Calculated properties

| compound | symmetry | case | functional | remark | result | lab value |
|---|---|---|---|---|---|---|
| Na2PaSnSe4 | #10 | - | r2SCAN+rVV10 | - | m(Pa) 0.88 Bohr magnetons | - |
| Hf2Nb2Zn | #139 | - | DFT (r2SCAN) | - | R(450 nm) 57 %; R(550 nm) 52 %; R(633 nm) 57 %; R(650 nm) 57 % | - |
| Na2CaP2S6·8H2O | #15 | - | r2SCAN+rVV10 | - | m*_h (∥ [101]) 3.6 m_e; hole effective mass along a direction 2° from [10−1] 12 m_e; m*_h,b 20 m_e | - |
| Ta2AuAl3 | P63/mmc | - | DFT (r2SCAN) | - | imaginary part of the interband dielectric function at 3 eV 16; imaginary part of the interband dielectric function at 5 eV 11 | - |
| Pd3Sn4(100) surface | #12 | outermost layer half a plane of Sn, subsurface Pd | DFT (r2SCAN) | - | workfunction 4.35 eV | - |
| LaY4S6 | #63 | - | DFT (r2SCAN) | - | worst-axis resistivity scaling figure of merit ρ_0 × λ 129 ×10⁻¹⁶ Ω m² | - |
| Gd2CuPo2O6(SO4)2 | P-1 | - | r2SCAN+U | - | electric field gradient (EFG) V_zz at gadolinium nuclei -6.96 ×10²¹ V/m²; EFG asymmetry (Gd) 0.66; magnitude of C_Q(Gd) 214 MHz; highest nuclear quadrupole resonance frequency of gadolinium 114 MHz; electric field gradient (EFG) V_zz at copper nuclei -14.7 ×10²¹ V/m²; EFG asymmetry (Cu) 0.06 | - |
| Ti2AlC MAX phase | P63/mmc | - | vdW-DF3-opt2 | - | shear modulus (isotropic average) 117 GPa; isotropic modulus of elasticity E 275 GPa; isotropic Poisson's ratio 0.178; elastic stiffness c11 310 GPa; elastic stiffness c12 63.9 GPa; elastic stiffness c13 64.2 GPa | shear modulus 118 GPa (polycrystal, ultrasonic speeds of sound), Young's modulus 277.6 GPa (300 K, resonant ultrasound spectroscopy), Poisson's ratio 0.19 (polycrystal, ultrasonic speeds of sound) |
| Hg2Ge2P3Bi | C2 | - | DFT (PBEsol) | - | mean atomic volume 24.7 Å³/atom | - |
| LaYTa2O8 | #3 | - | r2SCAN+D3(BJ) | - | electron effective mass m* 1.68 m_e | - |
| Sr2Zn5Ga | #63 | - | DFT (r2SCAN) | - | C11 83.3 GPa; C12 28.8 GPa; C13 38.7 GPa; C22 78.5 GPa; C23 28.5 GPa; C33 96.3 GPa | - |
| Pd2Au3 | #123 | - | DFT (r2SCAN) | elastically unstable | C11 161 GPa; C12 166 GPa; C13 158 GPa; C33 173 GPa; C44 80.1 GPa; C66 94.9 GPa | - |
| 4H-SiC | - | substitutional magnesium on the silicon site paired with substitutional boron on the carbon site (Mg_{Si}–B_{C}) | hybrid DFT (HSE06) | B_C–Mg_Si can rearrange into a lower defect | binding energy of the complex for Fermi energy at mid-gap (positive means attraction) 0.02 eV; binding energy of the complex for Fermi energy at the conduction band edge (positive means attraction) -1.76 eV; binding energy of the complex for neutral pair from neutral constituents (positive means attraction) 1.38 eV | - |
| orthorhombic SiP2 | #55 | phosphorus vacancy (V_{P}), Wyckoff position 4g (0.17, 0.3, 0) | r2SCAN+rVV10 with HSE06 band edges | further charges may be stable | charge-state transition level (+1/0) referenced to the VBM 0.55 eV; charge-state transition level (+1/0) under the CBM 1.33 eV; charge-state transition level (0/−1) referenced to the VBM 1.12 eV; charge-state transition level (0/−1) under the CBM 0.75 eV | - |
| antifluorite K2Se | - | - | HSEsol | - | heat of formation -1.21 eV/atom | formation enthalpy -394 kJ/mol, or -1.36 eV/atom (298 K, thermochemical tables) |
| Sr3RhC4 | #12 | - | DFT (r2SCAN) | - | Rh 4d electron count per atom (filled states) 8.6; centroid of the occupied Rh 4d PDOS (E_F = 0) -2.46 eV; C 2p electron count per atom (filled states) 3.4; centroid of the occupied C 2p PDOS (E_F = 0) -4.94 eV | - |
| mitrofanovite Pt3Te4 | #166 | neutral tellurium vacancy (V_{Te}), 6c site (0, 0, 0.29), under Te-rich conditions | r2SCAN+rVV10 | - | formation energy E_f 2.19 eV | - |
| NiAs-type AlP | P63/mmc | at 8 GPa | DFT-LDA | - | computed band gap E_g 0.00 eV | AlP (zincblende, F-43m) at ambient pressure: band gap 2.45 eV (298 K, indirect) |
| C18H48Si4Sn | #146 | - | r2SCAN+rVV10 | - | m_e* (∥ ab) 0.86 m_e; electron effective mass m_e* along the c direction 1.3 m_e | - |
| YbCd2Sb2(11-21) surface | #164 | outermost layer Cd, subsurface Sb | r2SCAN+rVV10 | - | surface energy 0.79 J m⁻² | - |
| Ba2Ti13O22 | #4 | neutral barium vacancy (V_{Ba}), under Ba-rich growth conditions, 2a site at x = 0.08, y = 0, z = 0.08 | r2SCAN+U | - | ΔM_net 0.0 Bohr magnetons | - |
| Ce5C2Br9 | Pnma | - | r2SCAN+U shifted to the HSE06 gap | - | computed onset energy in excess of the band gap E_g 0.09 eV; direct absorption onset at α = 10 μm⁻¹ 2.87 eV; α_direct at λ = 589 nm 0.00 per μm; ideal solar cell efficiency for a 0.5 μm thick absorber with direct absorption only 8.2 % | - |
| Mg(ClO4)2(001) surface | #14 | outermost layer half a plane of O, subsurface half a plane of O, half a plane of Cl, half a plane of O, half a plane of O and Mg, from the bulk band edges | DFT (r2SCAN) | - | surface ionisation energy 9.23 eV | - |
| Fe2NiCuN | #123 | - | DFT (r2SCAN) | - | electric field gradient (EFG) V_zz at iron nuclei -9.12 ×10²¹ V/m²; EFG asymmetry (Fe) 0.33; electric field gradient (EFG) V_zz at nickel nuclei -0.50 ×10²¹ V/m²; EFG asymmetry (Ni) 0.46; magnitude of C_Q(Ni) 1.98 MHz; highest nuclear quadrupole resonance frequency of nickel 1.02 MHz | - |
| InCrF5 | #71 | - | r2SCAN+U | - | energy above the convex hull 133 meV/atom; D_calc 4.09 g/cm³ | - |
| TaBO4 | #141 | - | DFT (r2SCAN) | - | D_calc 8.00 g/cm³; decomposition energy (negative if stable) -68 meV/atom; cohesive energy E_c 7.18 eV/atom | density 7.86 g/cm³ (behierite) |
| Ba2SrIrO6 | C2/m | (11-1) surface, ending in O over SrIrO2, from the bulk band edges | DFT (r2SCAN) | - | surface EA 3.46 eV | - |
| Cu6ThO8 | #225 | temperature: 300, grain: 50 | Boltzmann equation in PET-OMat, on a structure that the potential relaxed and DFT didn't | - | mean phonon thermal conductivity κ_ph at 300 K and 50 nm grain size from the Boltzmann transport equation with a machine-learned interatomic potential 4.06 W/m-K | - |
| VMo8 | #139 | - | DFT (r2SCAN) | - | g(E_F) 0.46 per eV per atom | - |
| MgPdSn | #216 | - | DFT (r2SCAN) | - | bare intraband plasma frequency ħω_p 7.57 eV; lowest bulk plasmon energy 2.72 eV; optical transparency window width ΔE above the plasmon 0.00 eV; plasmonic figure of merit −ε′/ε″ at 633 nm 4.4; solar absorptance of an opaque sample 20 %; VLT (10 nm film) 68 % | - |
| wurtzite ZnSe | - | - | DFT (r2SCAN) | - | D_calc 5.27 g/cm³; decomposition energy (negative if stable) -523 meV/atom; cohesive energy E_c 2.85 eV/atom | density 5.26 g/cm³ (wurtzite, 300 K); ZnSe (F-43m): cohesive energy 2.58 eV per atom |
| Fr4AmO4 | #12 | - | r2SCAN+rVV10 | - | mean Bader atomic volume of francium 37.7 Å³; mean Bader atomic volume of americium 17.1 Å³; mean Bader atomic volume of oxygen 15.9 Å³ | - |